orthorhombic AgGaSe2 (Pmn21) by HSE (remark: doubtful: it includes the strain energy of another functional's geometry) → energy relative to the I-42d order 94.45 meV/atom
triclinic Cd2C2O3SI4 (P1) by r²SCAN → volume 30.6 Å³ per atom
monoclinic K2Pt(CN)4I2 (P21/c) by r²SCAN → formation energy -0.24 eV per atom
orthorhombic LaNi2ZnAl4 (Immm) by r²SCAN → mean interband ε2 from 800 to 2500 nm 34
tetragonal Ti4RhAu3 (I4/mmm) by SevenNet-0 (machine-learned potential) → lowest optical phonon at the zone centre (negative if imaginary) -39.89 cm⁻¹
a-Al2O3-B2O3-SiO2 (26.1 mol% SiO2 and 13.9 mol% B2O3, balance Al2O3) by r²SCAN+rVV10 (remark: a learned potential made the glass) → density 2.869 g/cm³, Young's modulus 126.002 GPa, mean coordination of the cations 4.273, mean bond length 1.737 Å, formation energy -3.053 eV/atom
rhombohedral CaLaAsTe (R3m) by r²SCAN+rVV10 → bulk modulus 53 GPa
monoclinic Y5Mo2O12 (C2) by r²SCAN+U → volume 13.2 Å³ per atom [experimental value: Y5Mo2O12 (C2/m): volume = 13.10 Å³/atom (diffraction)]
orthorhombic Sr2Cd2In6O12Te (Fmm2) by GGA-PBEsol (remark: doubtful) → static dielectric constant 9.7
monoclinic Fe4O3F5 (Cm) by r²SCAN+U → electrons per atom (filled shells, Fe 3d) 5.7, band centre from the valence band top (filled shells, Fe 3d) -5.91 eV, electrons per atom (filled shells, O 2p) 5.2, band centre from the valence band top (filled shells, O 2p) -3.28 eV, electrons per atom (filled shells, F 2p) 5.7, band centre from the valence band top (filled shells, F 2p) -5.68 eV
orthorhombic MnFe4 (Fmmm) by r²SCAN → volume 12.1 Å³ per atom
orthorhombic SnBr2 (Pnma) by GW (G0W0 from r²SCAN) → theoretical band gap 3.59 eV [experimental value: band gap = 3.4 eV]
tetragonal AgHg2AlTe4 (I-42m), lithium-for-mercury substitution by HSE → transition level above valence band (0/-1) 0.02 eV, transition level below conduction band (0/-1) 0.95 eV
CsCdAuS2 (Cmme), on the r2SCAN+rVV10 structure by PBEsol-1/2 → theoretical band gap 3.22 eV [experimental value: CsCdAuS2 (phase not stated): band gap = 3.0 eV]
orthorhombic CaNiGa4 (Cmcm) by r²SCAN → nearest neighbours (Ni–Ga) 2.33 Å, nearest neighbours (Ga–Ga) 2.60 Å, nearest neighbours (Ca–Ga) 2.97 Å
VRh3 (Pm-3m) by HSE (remark: doubtful: it includes the strain energy of another functional's geometry) → formation energy -0.50 eV per atom
tetragonal LaCuCmO4 (I4mm) by r²SCAN → net moment 0.00 μB per formula unit
monoclinic Mg6Zn14MoTe3O32 (C2) by HSE → theoretical band gap with spin-orbit coupling 3.30 eV, density 5.47 g/cm³, energy above competing phases 36 meV/atom
CsNdTe2 (R-3m) by HSE → electronic permittivity 5.75, refractive index 2.40, birefringence 0.286, reflectance below the gap 0.169, electronic polarisability 24.1 Å³ per formula unit
orthorhombic Ba2Pd3Bi3 (Immm) by GGA-PBEsol → formation energy -0.65 eV per atom
monoclinic CdLaCuAsP (Cm) by r²SCAN → volume 22.3 Å³ per atom
tetragonal BaIr8P4 (I4/m) by r²SCAN (remark: metallic, and in good metals electrons carry most of the heat) → bulk over shear modulus 2.58, longitudinal sound speed 4.92 km/s, transverse sound speed 2.49 km/s, mean sound speed 2.79 km/s, Debye temperature 327 K, minimum lattice thermal conductivity 0.85 W/(m K)
rhombohedral ordered AlP0.4As0.4Sb0.2 (R3m) by PET-MAD-S 1.6 (machine-learned potential) → lowest optical phonon at the zone centre (negative if imaginary) 48.41 cm⁻¹, mean lattice thermal conductivity at 300 K 31.46 W/(m K), lattice thermal conductivity across the c axis at 300 K 38.92 W/(m K), lattice thermal conductivity along the c axis at 300 K 16.54 W/(m K), mean lattice thermal conductivity at 300 K with a single isotope of each element 31.68 W/(m K)
tetragonal YPtAl3 (I4mm) by r²SCAN → volume 19.0 Å³ per atom